DFT results

Formula & Symmetry & System & experiment & Theory & Remark & Result \\
\hline
Hf$_2$Ti$_3$C$_4$ & C2/m & - & - & r²SCAN & - & elastic stiffness constant C$_{46}$ 6.0 GPa \\
CePt2GeSi & P4/nmm & - & - & r²SCAN & - & g(E$_F$) 0.61 per eV per atom \\
MnGa$_2$Al$_6$ & P$\bar{6}$ & - & - & PBEsol & - & DOS within ~0.4 eV of E$_F$ 0.400 states/eV per atom; energy relative to the P$\bar{6}$2m ordering with 0% unlike pairs 64.84 meV/atom \\
Ti$_5$In$_4$Ge & P4/mmm & - & - & r²SCAN & - & calculated density 6.990 g cm⁻³; average nearest-neighbor distance ⟨d$_{NN}$⟩ 2.894 Å; lattice parameter along the a axis 2.958 Å; c 20.94 Å; mean Ge-site bond distance (CN = 12) 2.817 Å \\
La$_3$RhPd$_2$InSn$_2$ & Amm2 & - & - & r²SCAN & - & La 5d electron count per atom (filled states) 2.1; centroid of the occupied La 5d PDOS (E$_F$ = 0) -2.23 eV; La 4f electron count per atom (filled states) 0.2; centroid of the occupied La 4f PDOS (E$_F$ = 0) -1.67 eV; Rh 4d electron count per atom (filled states) 8.4; centroid of the occupied Rh 4d PDOS (E$_F$ = 0) -2.22 eV \\
C$_6$H$_4$ClCu$_2$N$_5$ & Cc & - & - & r²SCAN+rVV10 shifted to the HSE06 gap & - & calculated absorption edge offset above E$_g$ 0.13 eV; direct optical absorption onset E$_{onset}$ at 10 μm⁻¹ 3.40 eV; α$_{dir}$(589 nm) 0.00 per μm; ideal PCE at 0.5 μm absorber thickness (direct transitions only) 10.5 % \\
YInCl$_6$ & C2/c & - & - & HLE17 & - & calculated VBM–CBM gap 4.2 eV \\
Mn$_2$Pt$_9$In & P4/mmm & - & - & r²SCAN & - & total magnetic moment per atom 0.8 μB per atom \\
Heusler Co2MnSi & Fm-3m & - & volume 11.09 Å³/atom (diffraction) & RPBE & - & V/N 11 Å³ per atom \\
Fm-3m Co2FeAl(110) on F-43m CdS(110) & - & - & - & r²SCAN+rVV10 & - & shortest distance across the interface 2.21 Å; interface dipole potential step ΔV 0.358 eV \\
Ca$_3$Fe$_2$Cu$_2$As$_4$ & P2/c & - & - & r²SCAN & - & Ca-3d N(E$_F$) per eV per Ca atom 0.11; Fe-3d N(E$_F$) per eV per Fe atom 0.62; Cu-3d N(E$_F$) per eV per Cu atom 0.077; As-4s N(E$_F$) per eV per As atom 0.004; As-4p N(E$_F$) per eV per As atom 0.12 \\
Sn$_{0.743}$Sr$_{0.257}$Te & Fm$\bar{3}$m & random alloy & - & r²SCAN+rVV10 & - & V/N 33 Å³ per atom \\
Sc5TiAl3 & P63/mcm & - & - & r²SCAN & - & Sc 3d electron count per atom (filled states) 1.9; centroid of the occupied Sc 3d PDOS (E$_F$ = 0) -1.36 eV; Ti 3d electron count per atom (filled states) 2.8; centroid of the occupied Ti 3d PDOS (E$_F$ = 0) -1.06 eV; Al 3p electron count per atom (filled states) 2.8; centroid of the occupied Al 3p PDOS (E$_F$ = 0) -1.87 eV \\
CoPdGa$_2$ & Fm$\bar{3}$m & - & - & r²SCAN & - & bulk modulus B 147 GPa \\
MnCo$_3$ & Immm & - & - & r²SCAN & - & g(E$_F$) 0.51 per eV per atom \\
TaRh$_3$ & P6$_3$/mmc & - & - & PBEsol & - & lowest zone-centre optic mode frequency (negative when imaginary) 107.8 1/cm \\
Zr3SSeTe4 & No. 156 & -1% biaxial strain in the (0001) plane & - & rVV10 & - & lowest zone-centre optic mode frequency (negative when imaginary) 19.10 1/cm \\
Hf3MoN6 & R3 & - & - & r²SCAN & - & V/N 12 Å³ per atom \\
ordered Mg$_{0.25}$Cd$_{0.75}$ZrBi & Amm2 & - & - & r²SCAN & doubtful & DOS within ~0.4 eV of E$_F$ 0.449 states/eV per atom \\
Mg$_5$Pd$_4$Zn$_4$ & I4/m & - & - & r²SCAN & - & spectral width of the hyperbolic regime 0.00 eV; average interband ε₂ between 800 and 2500 nm 46 \\
B2 GdCu & - & (110) facet, 12.2 Å thin film & - & PBEsol & - & DOS within ~0.2 eV of E$_F$ 1.101 states/eV per atom; spin polarization near E$_F$ -12.74 %; largest atomic spin magnetic moment 7.018 Bohr magnetons \\
ordered Cd$_{0.5}$Zn$_{0.5}$Te$_{0.5}$S$_{0.5}$ & P3m1 & - & - & HSE06 & - & V/N 27 Å³ per atom \\
TbCuS$_2$ & P2$_1$/c & (001) facet, top layer a half layer of S, then Cu, from the bulk band edges & - & HSE06 & 4f levels left out & valence band maximum below the vacuum level 5.9 eV \\
SrPt2SbAs & P4/nmm & - & - & r²SCAN & - & V$_{zz}$(Sr) -1.01 ×10²¹ V/m²; η$_Q$(Sr) 0.00; Sr NQCC (absolute value) 7.45 MHz; highest-frequency Sr NQR line 1.24 MHz; V$_{zz}$(Sb) 2.55 ×10²¹ V/m²; η$_Q$(Sb) 0.00 \\
Sc$_3$ZnN & Pm$\bar{3}$m & (110) facet, top layer a half layer of Sc, then ScZnN & - & r²SCAN & - & surface energy σ 1.7 J/m² \\
W$_4$Mo$_3$Te$_6$S$_8$ & P$\bar{6}$ & temperature: 300 & - & Boltzmann equation in r²SCAN+rVV10 & - & average phonon linewidth-to-frequency ratio at 300 K from the Boltzmann transport equation with r2SCAN 0.30 %; ratio of coherence conductivity κ$_c$ to total lattice thermal conductivity κ$_L$ at 300 K (BTE with the r2SCAN functional) 0.89 % \\
K$_3$NpV$_2$Se$_6$ & C2/m & - & - & r²SCAN+rVV10 & - & V$_{zz}$(V) 2.37 ×10²¹ V/m²; η$_Q$(V) 0.16; V NQCC (absolute value) 2.98 MHz; highest-frequency V NQR line 0.636 MHz \\
C$_{17}$H$_{10}$N$_5$O$_8$Se$_4$ & P$\bar{1}$ & - & - & rVV10 & - & bulk modulus B 16 GPa \\
Tl2HfI5Cl & I4mm & - & - & r²SCAN+rVV10 & - & calculated VBM–CBM gap 1.9 eV \\
Ba$_4$Zr$_3$PbO$_{12}$ & Im$\bar{3}$m & uniaxially strained by -0.8% along [111] & - & PBEsol & - & ΔE vs. the undeformed cell 0.602 meV/atom; σ$_{uniaxial}$ (tensile > 0) -1.629 GPa \\
Al$_6$TeO$_{12}$ & R$\bar{3}$ & - & - & HSEsol & - & lowest zone-centre optic mode frequency (negative when imaginary) 244.1 1/cm \\
C$_{12}$H$_8$N$_6$O$_2$S & C2/c & - & - & HSE06 & - & calculated smallest direct gap 3.89 eV; calculated E$_g$ (with SOC) 3.87 eV \\